DFT results

| Compound | Space group | Case | Theory | Remark | Calculated energy gap [eV] | measured |
|---|---|---|---|---|---|---|
| ordered Si$_{0.5}$Ge$_{0.25}$Sn$_{0.25}$ | #25 | +0.75% isotropic strain within the (001) plane | PBE0 | doubtful: the step to a band edge, which was taken from another method's bands, may not hold here | 1.3 | - |
| CaCuBi | P63/mmc | - | r2SCAN | - | 0.0 | - |
| LiLaC4 | C2 | - | HSE06 | - | 3.2 | - |
| GeSi$_5$C$_6$ | #157 | - | HSE06@PBE | - | 3.3 | - |
| InAl2PAs2 | Imm2 | +2.4% biaxial strain in the (010) plane | HSE06@PBE | - | 1.6 | - |
| CdZnO2 | P3m1 | - | HSE06 | - | 1.5 | - |
| Al$_2$NP | #26 | - | GW (G0W0 from PBE) | - | 1.6 | - |
| AgZn$_2$GaTe$_4$ | #31 | - | HSE06 | - | 1.7 | - |
| ordered GaP$_{0.5}$As$_{0.5}$ | #115 | lattice fixed to that of Al$_2$PAs | HSE06@PBE | - | 1.8 | unstrained GaP0.5As0.5 (alloy, F-43m): band gap = 2.05 eV |
| Rb$_2$MgSnSe$_4$ | #121 | - | HSE06 | - | 3.0 | - |
| La4MgO6Te | P4/mmm | - | DD-r2SCANH with spin-orbit coupling | - | 2.6 | - |
| LiF | R3m | start: r²SCAN | GW (G0W0 from r2SCAN) | - | 14.7 | LiF (Fm-3m): band gap = 13.6 eV (direct) |
| LiOH·H2O | Cm | - | HSE06 | - | 6.5 | - |
| Cs$_2$TlNbTe$_4$ | #70 | - | HSE06 | - | 2.2 | - |
| boron nitride (BN) | #187 | - | revPBE+D3(BJ) | - | 0.0 | BN (hexagonal, P63/mmc): band gap = 5.9 eV |
| potassium iododichloride (KICl$_2$) | #166 | - | GW (G0W0 from PBE) | - | 4.3 | - |
| ordered Mg$_{0.5}$Zn$_{0.5}$O | #123 | biaxially strained by +2.4% in the (110) plane, cell otherwise fixed | HSE06 | - | 3.1 | Mg0.5Zn0.5O (alloy): band gap = 4.5 eV (film) |
| NaY$_3$SiS$_7$ | #173 | - | HSE06 | - | 3.1 | - |
| ordered PtSe$_{0.5}$Te$_{1.5}$ | #1 | - | rev-vdW-DF2 | - | 0.0 | - |
| vacancy-ordered double perovskite rubidium hexachlorohafnate | #225 | - | HSEsol | - | 5.4 | - |
| lanthanum orthotantalate (LaTaO$_4$) | #119 | lattice fixed to that of YTaO$_4$ | PBEsol | - | 2.4 | - |
| vacancy-ordered double perovskite rubidium hexachlorostannate(IV) | - | - | GW (G0W0 from PBE) | - | 5.1 | optical gap = 4.42 eV (powder, diffuse reflectance) |
| HgW$_2$AsS$_3$ | #187 | - | r2SCAN | - | 0.8 | - |
| Nb3Sb | Pm-3n | at 9 GPa | revPBE | - | 0.0 | Nb3Sb (A15, Pm-3n) at ambient pressure: band gap = 0 eV (a metal, no gap) |